When Al9Au4La11 (Cmmm, orthorhombic) is calculated with DFT (r2SCAN), the electronic density of states at the Fermi level N(EF) is 0.56 per eV per atom. When In4Se3 (Pnnm, orthorhombic) is calculated with DFT (r2SCAN), the highest principal lattice thermal conductivity (LTC) at 300 K from an r2SCAN phonon BTE calculation is 1.09 W m-1 K-1. We ran DFT (r2SCAN) on Ca4H6BrCl (C2/m, monoclinic) and found that its min. optical phonon freq. at Γ (imag. as negative) is 98.52 1/cm, its average high-frequency dielectric constant is 4.276 and its orientationally averaged refractive index in the long-wavelength limit is 2.068. When Ni3Sb2Se2 (C2/m) is calculated with DFT (r2SCAN), the elastic tensor component C46 is 1.1 GPa. When RbK2NpBr6 (P21/c) is calculated with r2SCAN+U, the Vzz(Rb) is -1.42 ×10²¹ V/m², the asymmetry parameter η of the Rb EFG tensor is 0.55, the absolute value of the nuclear quadrupole coupling constant of rubidium is 4.58 MHz, the max. NQR freq. (Rb) is 2.40 MHz, the Vzz(K) is 1.09 ×10²¹ V/m² and the asymmetry parameter η of the K EFG tensor is 0.85. We ran r2SCAN+rVV10 on ScOBr (Pmmn, orthorhombic) (at 300 K) and found that its frequency below which phonons contribute 50% of κL in 100 nm grains is 129 1/cm and its frequency below which phonons contribute 90% of κL in 100 nm grains is 434 1/cm. We ran hybrid DFT (HSE06) on a Tm vacancy (V_{Tm}) in perovskite TmLaO3 (remark: further charges may be stable; 4f levels left out) and found that its ε(2+/3+) − Ev is 0.53 eV, its Ec − ε(2+/3+) is 5.92 eV, its ε(+/2+) − Ev is 0.76 eV, its Ec − ε(+/2+) is 5.69 eV, its ε(3−/+) − Ev is 1.37 eV and its Ec − ε(3−/+) is 5.08 eV. When Sn3Pt4ZrSr2 (P-4m2, tetragonal) is calculated with DFT (r2SCAN), the absolute value of the nuclear quadrupole coupling constant of zirconium is 28.7 MHz and the max. NQR freq. (Zr) is 8.60 MHz. We ran SOGGA on AlCoBa2 (R3m, rhombohedral) and found that its volume is 33.3 Å3/atom. We ran r2SCAN with HSE06 band edges on In on the Sr site (In_{Sr}) in calcium ferrite-type In2SrO4 (in the growth that favours it most) (remark: further charges may be stable) and found that its formation energy (charge +1, Fermi level at VBM) is -1.65 eV and its formation energy (charge -1, Fermi level at VBM) is 4.67 eV. When the (001) surface of LaOI (P4/nmm) (ending in I over La, from the bulk band edges) is calculated with hybrid DFT (HSE06), the surface electron affinity χ is 2.55 eV. When Pd3Rb2S4 (Fmmm, orthorhombic) is calculated with hybrid DFT (HSE06), the electronic part of the relative permittivity (εel) is 5.47, the n is 2.34, the linear birefringence is 0.476, the sub-gap reflectivity R is 0.161 and the electronic polarizability volume is 32.1 Å³ per formula unit. When C10H10Br2Cl4N2O2U (C2/m, monoclinic) is calculated with hybrid DFT (HSE06), the calculated smallest direct gap is 4.32 eV, the calculated fundamental gap including spin–orbit effects is 3.98 eV and the calculated min. direct gap (incl. SOC) is 4.02 eV. When NpPN (Cmcm, orthorhombic) is calculated with DFT (r2SCAN), the neptunium 6d occupation number per atom is 1.8, the centre of gravity of the occupied Np 6d states with respect to the Fermi energy is -3.85 eV, the neptunium 5f occupation number per atom is 3.9, the centre of gravity of the occupied Np 5f states with respect to the Fermi energy is -1.13 eV, the phosphorus 3p occupation number per atom is 3.2 and the centre of gravity of the occupied P 3p states with respect to the Fermi energy is -3.82 eV. When GaCd2AgS4 (Pmn21, orthorhombic) is calculated with hybrid DFT (HSE06), the calculated smallest direct gap is 2.22 eV and the calculated fundamental gap including spin–orbit effects is 2.22 eV. As measured, GaCd2AgS4 (Pmn21) has a band gap of 2.28 eV (single crystal, 297 K, optical absorption edge) and an optical gap of 2.15 eV (orthorhombic, 300 K). We ran r2SCAN+rVV10 on non-crystalline Te0.55Sb0.32Se0.13 (remark: a learned potential made the glass; this method failed its lab check; its conductivities tend to be low) and found that its Allen–Feldman thermal conductivity κAF at T = 100 K is 0.144 W m-1 K-1, its Allen–Feldman thermal conductivity κAF at T = 150 K is 0.151 W m-1 K-1, its Allen–Feldman thermal conductivity κAF at T = 200 K is 0.153 W m-1 K-1, its Allen–Feldman thermal conductivity κAF at T = 250 K is 0.154 W m-1 K-1, its Allen–Feldman thermal conductivity κAF at T = 400 K is 0.155 W m-1 K-1 and its Allen–Feldman thermal conductivity κAF at T = 500 K is 0.156 W m-1 K-1.